First-principles data

Calculations on orthorhombic BLaS3 (Pna21, orthorhombic) with r²SCAN yield a calculated band gap of 2.80 eV. Experimentally, it has a band gap of 3.18 eV.

With HSE06, we obtain for BaTiO3 (Pnma) a calculated band gap of 4.41 eV. Measurements on BaTiO3 (P4mm) find a band gap of 3.3 eV (n-type).